Calculated properties

Calculations on Nb$_{2}$S$_{2}$Se$_{4}$Ta (Cm) with r²SCAN+rVV10 yield a theoretical band gap with spin-orbit coupling of 0.00 eV. With r2SCAN, we obtain for Ni$_{3}$Te$_{4}$ (C2/m) a theoretical band gap with spin-orbit coupling of 0.00 eV. As measured, Al2Pt (Fm-3m) has a band gap of 0 eV (a metal, no gap). Calculations on Al$_{2}$Pt (Pnma) with r2SCAN yield a theoretical band gap with spin-orbit coupling of 0.00 eV. Calculations on AgBa$_{2}$Ga$_{3}$Pt$_{4}$ (P$\bar{4}$m2) with r2SCAN yield a theoretical band gap with spin-orbit coupling of 0.00 eV. Calculations on Li$_{4}$Pa$_{3}$Se$_{8}$Zr (R$\bar{3}$m) with r2SCAN yield a theoretical band gap with spin-orbit coupling of 0.00 eV. As measured, La3Ga5.5Nb0.5O14 (Ca3Ga2Ge4O14 type, trigonal (also called orthorhombic in the paper), P321) has a band gap of 3.95 eV (powder, 300 K, UV-vis absorption). Calculations on Ga$_{11}$La$_{6}$NbO$_{28}$ (C2) with HSE06 yield a theoretical band gap with spin-orbit coupling of 5.01 eV. With r2SCAN, we obtain for Co$_{3}$La$_{6}$Te (P2$_{1}$/m) a theoretical band gap with spin-orbit coupling of 0.00 eV. Calculations on MnRh2Pt (I-4m2) with r2SCAN yield a theoretical band gap with spin-orbit coupling of 0.00 eV. With r2SCAN, we obtain for Cr2Co3Ir3 (P-6m2) a theoretical band gap with spin-orbit coupling of 0.00 eV. With r2SCAN, we obtain for Sr2Ag4InSn3 (P-4m2) a theoretical band gap with spin-orbit coupling of 0.00 eV. Calculations on a randomly mixed alloy of ZnSe$_{0.891}$S$_{0.109}$ (F$\bar{4}$3m) with HSE06 yield a theoretical band gap with spin-orbit coupling of 2.38 eV and a theoretical gap bowing of 0.32 eV. With HSE06, we obtain for a randomly mixed alloy of Ag$_{0.75}$Cu$_{1.25}$CdSiS$_{4}$ (Pmn2$_{1}$) a theoretical band gap with spin-orbit coupling of 2.23 eV and a theoretical gap bowing of 0.19 eV. With B3LYP, we obtain for Zn8Be8TiGe15N32 (P-4) a theoretical band gap with spin-orbit coupling of 4.19 eV, a density of 5.38 g/cm³ and an energy above competing phases of 52 meV/atom. Calculations on Ti5MoPt4 (P4/mmm) with r2SCAN yield a theoretical band gap with spin-orbit coupling of 0.00 eV. With HSE06, we obtain for Au$_{4}$BiIn (F$\bar{4}$3m) a theoretical band gap with spin-orbit coupling of 0.00 eV. Calculations on Ga$_{4}$InSn (P6/mmm) with r2SCAN yield a theoretical band gap with spin-orbit coupling of 0.00 eV.